DFT results

HSE run on hafnium chloride (HfCl4) (P2/c) finished: calculated band gap = 5.18 eV
MS2 run on hafnium nickel germanide (HfNiGe) (F-43m) finished: calculated band gap = 0.63 eV
HSE run on palladium gallium sulfide (PdGa2S4) (C2/m) finished: calculated band gap = 1.45 eV
DFT-LDA run on Co3Pt2Ni3 intermetallic (P-4m2), (001) in-plane biaxial strain of -1.6% finished: calculated band gap = 0.00 eV
GGA-PBEsol run on SnNb3Se5S3, two-dimensional crystal finished: calculated band gap = 0.00 eV
HSE run on Mg2ZnO3 (P-3m1) finished: calculated band gap = 4.97 eV
PBE+SOC run on ordered In0.5Al0.5P (P3m1), +1.6% biaxial (0001) strain at constant perpendicular cell length finished: calculated band gap = 1.47 eV [experimental value: In0.5Al0.5P (alloy, F-43m): smallest direct gap 2.69 eV (film, 5 K)]
r2SCAN+rVV10 run on CaBi2 intermetallic (Cmcm) finished: calculated band gap = 0.00 eV [experimental value: band gap 0 eV (a metal, no gap)]
r²SCAN run on IrPS (Pca2_1) finished: calculated band gap = 1.93 eV
HSE run on CuPO2F2 (C2/m) finished: calculated band gap = 3.24 eV
GGA-PBE run on SnGe3Si8 (P3m1) finished: calculated band gap = 0.00 eV
GGA-PBE run on K (Im-3m), under 2 GPa finished: calculated band gap = 0.00 eV [experimental value: K (bcc, Im-3m) at ambient pressure: band gap 0 eV (a metal, no gap)]